Simulation summary

- CaK₂O₁₀Si₄ in P-1: r2SCAN energy above the convex hull 0.0 meV atom⁻¹, crystal binding energy relative to isolated atoms 5.96 eV/atom, crystallographic density D_x 2.51 g/cc
- Lu3Al5O12 in Ia-3d: r2SCAN orientation-averaged linear expansion coefficient α(300 K) 6.7 ppm/K, linear thermal expansivity α averaged over the range 300–1000 K 8.2 ppm/K, fully quasi-harmonic thermal expansion coefficient at 300 K 6.9 ppm/K, average Gruneisen parameter at 300 K 1.38, isochoric temperature derivative of pressure at 300 K 3.8 MPa/K, zero-point lattice expansion ΔV/V 0.76 % of volume [expt.: linear thermal expansion coefficient = 8.8 10⁻⁶/K (ceramic)]
- AsHfRh in Pnma: r2SCAN crystallographic density D_x 12.19 g/cc, energy above the lowest-energy combination of other phases 17 meV atom⁻¹, crystal binding energy relative to isolated atoms 5.95 eV/atom, Fermi-level density of states 0.06 per eV per atom
- monoclinic hafnia in P2₁/c, substitutional Ba on the Hf site neighboring substitutional Ca on the Hf site: HSE06 (remark: the host may rearrange around Ba_Hf–Ca_Hf(+1); a lower state of Ba_Hf–Ca_Hf(+1) may be missing) total magnetic moment in charge state +1 1 Bohr magnetons
- 4H-silicon carbide in P6₃mc, substitutional Mg on the Si site neighboring substitutional Mg on the Si site: HSE06 (remark: Mg_Si–Mg_Si can rearrange into a lower defect; another spin is within 0.1 eV) total magnetic moment in charge state +1 5 Bohr magnetons, total magnetic moment in charge state 0 2 Bohr magnetons, total magnetic moment in charge state -1 3 Bohr magnetons, total magnetic moment in charge state -2 2 Bohr magnetons
- Ba₂CeInS₅ in Cmc2₁: r2SCAN+rVV10 CBM effective mass 0.38 m_0
- AlBaHSn, (11-20) slab, ≈11-Å-thick layer with the outermost H substituted by I, indices in the ordered crystal's lattice basis: HISS computed lowest direct bandgap 0.968 eV
- GeInSe in R-3m, substitutional Sb on the Se site, growth conditions most conducive to defect formation: r2SCAN+rVV10 with HSE06 band edges ΔE_f(q = 0) with the Fermi energy at the VBM 1.16 eV, ΔE_f(q = -1) with the Fermi energy at the VBM 1.19 eV
- C-type lutetium pyrosilicate: r2SCAN magnetic moment 0.0 μB per atom
- Sc₅Se₂ in C2/c: r2SCAN density of states at the Fermi level 0.94 per eV per atom
- InK₂O₆Pu in Fm-3m: HSE06 computed smallest valence-to-conduction band separation at the same k-point 2.77 eV
- ordered KTa₀.₅Nb₂.₅O₈ in P1: HSE06 computed lowest direct bandgap 4.468 eV
- CoNSr in Pnma: r2SCAN first-neighbor distance r(Co–N) 1.83 Å, first-neighbor distance r(Sr–N) 2.63 Å
- Cu₂SSe₂Zr in C2/m: HSE06 with spin–orbit coupling n_i at 600 K 9.6e+14 cm⁻³, n_i at 900 K 8.8e+16 cm⁻³
- AlCuO₈W₂ in P2/c: r2SCAN shifted to the HSE06 gap refractive index extrapolated to infinite wavelength 2.70, ion-clamped dielectric constant 7.30, n at 589 nm 3.93, long-wavelength refractive-index anisotropy 0.324, refractive-index anisotropy at 589 nm 0.792, direct absorption onset at α = 1 μm⁻¹ 1.99 eV
- BaCaCuZn4Ge3 in P-4m2, 2 + 2 superlattice: PET-OMAD-S (machine-learned potential) E_form -0.3 eV/atom
- NbCoSi in Pnma: r2SCAN resistivity ρ_a at T = 300 K 71 μΩ-cm, ρ_b(300 K) 36 μΩ-cm, resistivity ρ_c at T = 300 K 47 μΩ-cm
- CuF₄Hg in I4/mcm: r2SCAN energy above the convex hull 0.0 meV atom⁻¹, crystal binding energy relative to isolated atoms 3.04 eV/atom, crystallographic density D_x 7.32 g/cc, energy of formation including the spin-orbit interaction -1.718 eV/atom
- Nb₃O₂₄P₆Sb in R3: r2SCAN n(P 3p) per atom summed over filled states 1.0, centre of gravity of the occupied P 3p states with respect to the top of the valence band -6.53 eV, n(O 2p) per atom summed over filled states 5.0, centre of gravity of the occupied O 2p states with respect to the top of the valence band -4.33 eV
- BBi₃O₆ in Pnma: HSE06 computed smallest valence-to-conduction band separation at the same k-point 3.47 eV, computed E_g (with SOC) 2.79 eV, computed SOC-corrected minimum direct gap 2.96 eV
- O₄SbTa in Pnna: r2SCANh cell volume per atom 14 Å³/atom [expt.: volume = 13.37 Å³/atom (diffraction)]
- Cd₅MgS₄Se₂ in Cm: HSE06 crystallographic density D_x 4.616 g/cc, mean nearest-neighbour distance 2.543 Å, unit-cell parameter a 15.49 Å, length of lattice vector b 4.202 Å, unit-cell edge length c 9.992 Å, conventional-cell β 105.1 deg
- S₁₆SrTi₈ in P-3m1: r2SCAN+rVV10 σ_abs/V for a small spherical nanoparticle in water at λ = 400–700 nm 16 μm²/μm³, σ_abs/V for a small spherical nanoparticle in water at λ = 700–1350 nm 3.9 μm²/μm³
- Y₂(SO₄)₃ (yttrium(III) sulfate) in R-3c: r2SCAN m_e* in the ab plane 7.3 m_0, electron effective mass along c 4.3 m_0